Computed values

compound, space group, system, method, remark, mean atomic volume [Å3/atom], experimental value
monoclinic CoGe, C2/m, -, hybrid DFT (HSE06), -, 12.8, -
MnSn2NbO8, Cmmm, -, r2SCAN+U, -, 11.6, -
P2Se5, P-1, non-spin-polarized, DFT (r2SCAN), -, 30.4, "P2Se5 (P21/c): volume 26.97 Å³/atom (295 K, diffraction)"
Rb2CeCl4F2, C2/m, -, r2SCAN+rVV10, -, 26.2, -
olivine NaYGeO4, -, -, DFT (r2SCAN), -, 13.8, -
Al2.533Sb1.467C3, R-3m, disordered solid solution, DFT (r2SCAN), "The cell didn't keep the structure that is given, since its atoms moved up to 1.2 Å from their sites, so its values are those of a distorted form", 14.6, -
NdAlO3, R-3c, -, PBE+D3, -, 10.7, volume 10.69 Å³/atom (diffraction)
Au2Sn, I4/mmm, -, DFT (r2SCAN), -, 20.1, -
Rh3In, I4/mmm, -, PET-OMAD-S (machine-learned potential), -, 14.8, -
K2SCl4IBr, I4, -, DFT-PBEsol, -, 28.3, -
Co2NiZnN, P4/mmm, -, DFT-PBEsol, -, 10.0, -
La2Ag3AuSi4, C222, at 3 GPa, BEEF-vdW, -, 19.5, -
Ta2NiIrPt2Zn2, C222, +1.6% biaxial strain in the (001) plane, SOGGA, -, 14.6, -
LaIr, I41md, -, DFT (r2SCAN), -, 25.3, -
LaSF, P63/mmc, -, PET-MAD-S 1.6 (machine-learned potential), -, 19.5, LaSF (P4/nmm): volume 19.09 Å³/atom (diffraction)
CaLaY2Te4, P2/m, -, PET-OMAD-S (machine-learned potential), -, 29.7, -